HSE06 hybrid DFT predicts that YCoAl5 [P4/mmm] (+3% [100] uniaxial strain, lateral dimensions fixed) has a minimum optical phonon frequency ω_min at the Γ point (imaginary modes negative) of 147.3 cm-1.

HSE06 with spin–orbit coupling predicts that conduction electrons in Cu2B2SeS3 [C2] has a largest ratio of power factor to scattering time at 300 K with a thermopower of at least 100 μV/K in magnitude of 2.8 ×10¹⁰ W/(m K² s) and a largest ratio of power factor to scattering time at 600 K with a thermopower of at least 100 μV/K in magnitude of 20 ×10¹⁰ W/(m K² s).

r2SCAN+rVV10 predicts that RbK2OI [P4/mmm] has a hull distance of 16 meV atom⁻¹, an atomization energy per atom of 2.81 eV atom⁻¹, a D_calc of 3.33 g/cm3 and a formation enthalpy with spin-orbit coupling of -1.412 eV atom⁻¹.

RPA@r2SCAN predicts that TiNb2GaC3 [R3m] has an enthalpy of formation of -0.12 eV atom⁻¹.

r2SCAN meta-GGA predicts that LaRh2Ir [R-3m] has an enthalpy of formation of -0.53 eV atom⁻¹.

r2SCAN meta-GGA predicts that CaWO4 [P2/c] has a static dielectric constant κ of 13.7. As measured, CaWO4 (I41/a) has a static permittivity of 10.7 (powder, microwave permittivity measurement).

r2SCAN meta-GGA predicts that Ca2MgNi3As4 [P-4m2] (remark: metallic, and in good metals electrons carry most of the heat) has a Pugh's ratio B/G of 2.24, a longitudinal wave velocity of 5.13 km s⁻¹, a transverse sound velocity of 2.71 km s⁻¹, an average speed of sound of 3.03 km s⁻¹, a θ_Debye of 348 K and a lower limit of lattice thermal conductivity of 0.87 W/m-K.

r2SCAN+rVV10 gives MoSe2 monolayer/Mg(0001) a work of adhesion W_adh for rigid separation of 0.433 J m⁻², a vertical distance between the monolayer and the surface of 2.82 Å, a work function Φ of the contact of 3.96 eV and a vacuum level shift on adding the 2D layer of 0.453 eV.

r2SCAN meta-GGA gives YO(OH) [P21/m] a Fröhlich α (electrons) of 2.42, an electron polaron stabilization energy of 161 meV, a polaron-renormalized electron effective mass of 0.83 m_e, a Frohlich coupling strength for holes of 4.68, a polaron binding energy Ep (holes) of 324 meV and a mean LO phonon frequency ωLO of 64 meV.

r2SCAN meta-GGA gives La5PdAu2 [Pbam] an absorptive part of the interband relative permittivity at 0.5 eV of 113, an absorptive part of the interband relative permittivity at 0.75 eV of 65, an absorptive part of the interband relative permittivity at 1 eV of 41, an absorptive part of the interband relative permittivity at 1.25 eV of 28, an absorptive part of the interband relative permittivity at 1.5 eV of 24 and an absorptive part of the interband relative permittivity at 2 eV of 15.

r2SCAN meta-GGA gives La(SeO3)F [P21/c] a nearest-neighbour bond length d(Se–O) of 1.68 Å, a nearest-neighbour bond length d(La–F) of 2.39 Å and a nearest-neighbour bond length d(La–O) of 2.46 Å.

r2SCAN with HSE06's shift predicts that a-Al0.36B0.29Ba0.18Y0.17Ox (remark: a learned potential made the glass) has a calculated Tauc bandgap Eg of 6.013 eV and a refractive index n at λ = 633 nm of 1.702.

r2SCAN meta-GGA gives thermessaite (K2Al(SO4)F3) a K a-axis RMS displacement at 298 K of 0.133 Å, an rms displacement u_rms of K along [010] at T = 298 K of 0.142 Å, a r.m.s. amplitude of thermal vibration of K along the c-axis at T = 298 K of 0.151 Å, an Al a-axis RMS displacement at 298 K of 0.096 Å, an rms displacement u_rms of Al along [010] at T = 298 K of 0.096 Å and a r.m.s. amplitude of thermal vibration of Al along the c-axis at T = 298 K of 0.079 Å.

r2SCAN+rVV10 predicts that C4H16In2N2Sb2Se7 [C2/c] has a calculated direct band gap with SOC of 2.50 eV.

r2SCAN+rVV10 gives Na2PmErTe4 [P2/m] a hole effective mass along the a axis of 0.38 m_e, a b-axis hole mass mh,b of 0.40 m_e and an effective hole mass along the ab-plane normal of 2.2 m_e.

a dielectric-dependent hybrid with spin–orbit coupling gives a LaGa0.25Sc0.75O3/BiScO3 heterostructure grown on LaGa0.25Sc0.75O3(001) a valence band offset Ev(LaGa0.25Sc0.75O3) − Ev(BiScO3) of -0.935 eV, a calculated band gap Eg of LaGa0.25Sc0.75O3 of 6.390 eV and a calculated band gap Eg of BiScO3 of 3.501 eV.